{"formula": "CrFeP (chromium iron phosphide)", "sg": "P-62m, No. 189", "xc": "r2SCAN", "magnetic moment [μB per atom]": 0.00}
{"formula": "CrReO4 (chromium rhenium oxide)", "sg": "P-1, No. 2", "xc": "r2SCAN+U", "magnetic moment [μB per atom]": 0.00}
{"formula": "ZnNbN (zinc niobium nitride)", "sg": "Amm2, No. 38", "xc": "r2SCAN", "magnetic moment [μB per atom]": 0.00}
{"formula": "Mn-Pd-Ag compound MnPd6Ag", "sg": "P4/mmm, No. 123", "xc": "r2SCAN", "magnetic moment [μB per atom]": 0.00}
{"formula": "LaAl4", "sg": "I4/mmm", "xc": "r2SCAN", "magnetic moment [μB per atom]": 0.00}
{"formula": "MnNiGe", "sg": "P63/mmc", "case": "spins up-up-down-down", "xc": "LDA (VWN)", "magnetic moment [μB per atom]": 0.00}
{"formula": "Ta-V-Pt compound Ta5VPt2", "sg": "P-4m2, No. 115", "case": "ferromagnetic configuration", "xc": "TM", "magnetic moment [μB per atom]": 0.09}
{"formula": "BaMnF4 (barium manganese fluoride)", "sg": "Cmc21, No. 36", "xc": "rev-vdW-DF2", "remark": "in its own antiferromagnetic order", "magnetic moment [μB per atom]": 0.00}
{"formula": "SrCu3Sn4O12", "sg": "Im-3", "xc": "r2SCAN", "magnetic moment [μB per atom]": 0.15}
{"formula": "Cd2ZnSe3 (cadmium zinc selenide)", "sg": "Cc, No. 9", "xc": "HSE06", "magnetic moment [μB per atom]": 0.00}
{"formula": "Ti2AlB6 (titanium aluminum boride)", "sg": "C2/m, No. 12", "xc": "r2SCAN", "magnetic moment [μB per atom]": 0.00}
{"formula": "Y2Cr2S5 (yttrium chromium sulfide)", "sg": "Pbca, No. 61", "xc": "r2SCAN+rVV10", "magnetic moment [μB per atom]": 0.00}
{"formula": "CaEuH2Br2", "sg": "P4mm", "xc": "r2SCAN", "magnetic moment [μB per atom]": 1.17}
{"formula": "TlMnF6 (thallium manganese fluoride)", "sg": "P-1, No. 2", "xc": "r2SCAN+U", "magnetic moment [μB per atom]": 0.00}
{"formula": "Sr2RuSbO6", "sg": "P21/c, No. 14", "xc": "r2SCAN", "magnetic moment [μB per atom]": 0.00}
{"formula": "PbZrO4 (lead zirconium oxide)", "sg": "P2/c, No. 13", "xc": "r2SCANh", "magnetic moment [μB per atom]": 0.00}
{"formula": "BaMg2Sn", "sg": "P4/nmm", "xc": "r2SCAN", "magnetic moment [μB per atom]": 0.00}
{"formula": "Cu2ZnGe5P8", "sg": "P-4", "xc": "r2SCAN", "magnetic moment [μB per atom]": 0.00}
{"formula": "Cu2PtSc3O6", "sg": "P-3m1", "xc": "r2SCAN", "magnetic moment [μB per atom]": 0.00}
{"formula": "Li-Ca-Os compound LiCa2Os3", "sg": "P63/mmc, No. 194", "xc": "LDA", "magnetic moment [μB per atom]": 0.00}
{"formula": "MnC4N6", "sg": "P42/mnm", "xc": "HSE06", "remark": "not the ground state", "magnetic moment [μB per atom]": 0.45}
{"formula": "Zr2CoSb (zirconium cobalt antimonide)", "sg": "P21/m, No. 11", "xc": "r2SCAN", "magnetic moment [μB per atom]": 0.00}
{"formula": "Ti2Fe5SiB2", "sg": "P4/mbm, No. 127", "xc": "r2SCAN", "magnetic moment [μB per atom]": 0.00}
{"formula": "Mn2FeSbO6", "sg": "P21/c", "xc": "r2SCAN+U", "magnetic moment [μB per atom]": 0.00, "measured": "Mn2FeSbO6 (ilmenite-type, Fe/Sb disordered, R-3): saturation moment per atom 0.435 μB (ceramic, 10 K, SQUID magnetometry)"}